Simulation summary

Rh2CuSb (space group I4/mmm) by r²SCAN → Rh 4d PDOS at E_F (states/eV/Rh atom) 0.40, Cu 3d PDOS at E_F (states/eV/Cu atom) 0.12, Sb 5s PDOS at E_F (states/eV/Sb atom) 0.030, Sb 5p PDOS at E_F (states/eV/Sb atom) 0.19
K3OI (space group Pm-3m) by r²SCAN+rVV10 → CBM effective mass 0.36 m0
B2 CoSi by r²SCAN → absolute Raman scattering efficiency of the strongest line 0 ×10⁻⁹ per cm per sr, total Raman efficiency S_tot 0 ×10⁻⁹ per cm per sr
Y4GeTe4 (space group C2/m), tellurium vacancy, Wyckoff position 4i (0.4, 0, 0.6), at the chemical potential limit that most favours the defect by r²SCAN+rVV10 with HSE06 band edges (remark: further charges may be stable) → formation energy ΔE_f with the Fermi level at the center of the bandgap 1.74 eV
Ru4RhNi (space group P3m1) by BEEF-vdW → volume 13.6 Å^3/atom
In2O3 (space group Ia-3), zinc–vacancy pair moving on the indium sublattice, bixbyite, q = -4 by HSE (remark: The guest and the vacancy have formal charges of one sign, so they may repel, and be kept together only by the definition) → 3D migration barrier 1.94 eV, highest saddle-point energy for solute jumps 1.45 eV
CaYC4 (space group Cmmm), +1% uniaxial strain parallel to [001] by r²SCAN → lowest optical phonon frequency at Γ (imaginary shown as negative) 100.5 1/cm
Ni2B (space group P-1) by r²SCAN → volume 9.3 Å^3/atom [experiment: Ni2B (I4/mcm): volume = 8.82 Å³/atom (diffraction)]
ordered HgS0.25Te0.75 (space group P-43m) by GGA-PBEsol → volume 32.3 Å^3/atom
ordered PbZr0.5Ti0.5O3 (space group Fm-3m) by Meep, on r²SCAN with the gap of HSE06 → metalens zone efficiency at 532 nm 67.8 %
Ag3Cu3P2S8 (space group P1) by r²SCAN + SOC → undoped thermopower S at 900 K with relaxation time inversely proportional to the DOS -797 uV/K
VSbO4 (space group P21/c) by r²SCAN shifted to the HSE06 gap → index of refraction at 589 nm along a principal axis tilted 9° from a 2.19, real part of the refractive index for E ∥ b at 589 nm 2.26, n(589 nm) nearly ⊥ ab 2.41
Bi3FeO6 (space group Cmc21) by r²SCAN+U → calculated density 8.38 g/cm^3, decomposition energy ΔE_d (compound minus competing phases) 70 meV atom⁻¹
BaPtNi (space group Imma) by DFT-LDA → density of electronic states g(E) within roughly 0.4 eV on either side of the Fermi level 0.580 states/eV per atom
ordered Ga0.5Al0.5As0.5P0.5 (space group R3m) by r²SCAN → volume 21.6 Å^3/atom
BaSrMgAsP (space group Cmc21) by r²SCAN + SOC → intrinsic conductivity per unit relaxation time (σ/τ) at T = 600 K 2.8e-05 ×10¹⁸ per Ω m s, intrinsic conductivity per unit relaxation time (σ/τ) at T = 900 K 0.0029 ×10¹⁸ per Ω m s
Pb(OH)I (space group Pnma), chlorine on the oxygen site by HSE → charge-state transition level (+/−) referenced to the VBM 2.11 eV, charge-state transition level (+/−) under the CBM 1.57 eV
AgCdInS3 (space group Cm) by r²SCAN+rVV10 and r²SCAN → dimensionless Fröhlich coupling strength for electrons 0.387, electron-polaron binding energy E_b 13 meV, electron-polaron mass m_pol 0.14 m0, α_h 1.30, E_bind of the hole polaron 45 meV, average ħω_LO 33 meV
Sr4As2O(001)/RbGeI3(110) heterojunction by r²SCAN+rVV10 with HSE06 band edges → valence band offset ΔE_v (positive if lower in the substrate) 0.203 eV, conduction band offset ΔE_c (positive if lower in the substrate) 1.59 eV
Ba4BiAsO (space group I4mm) by r²SCAN+rVV10 → density of states effective mass for electrons 0.32 m0, CB effective density of states at 300 K 4.6e+18 cm⁻³, energy offset of the second conduction band from the first 0.34 eV, hole effective mass 0.36 m0, hole DOS effective mass 0.84 m0, valence-band effective DOS at 300 K 1.9e+19 cm⁻³
Y2ScN3 (space group Immm), (010) surface, 4.8 Å film by MS-PBEl → CBM depth below vacuum 1.96 eV
Cs3ReO5 (space group Cmcm), mobile electrons by HSE06 + SOC → S at carrier concentration 1e+18 cm⁻³ and T = 900 K -740 uV/K, S at carrier concentration 1e+19 cm⁻³ and T = 900 K -542 uV/K, S at carrier concentration 1e+20 cm⁻³ and T = 900 K -343 uV/K, S at carrier concentration 1e+21 cm⁻³ and T = 900 K -145 uV/K
ZrTi2Ni9 (space group R-3m) by r²SCAN → G 95.1 GPa, E-modulus 247 GPa, Poisson ratio 0.30, calculated density 8.34 g/cm^3, incompressibility K 204 GPa, universal elastic anisotropy (A_U) 0.16
InGaAlN3 (space group P63mc) by HSE12 → calculated maximum gap around the Fermi energy 2.497 eV, calculated HOMO-LUMO energy gap ΔE_HL 2.497 eV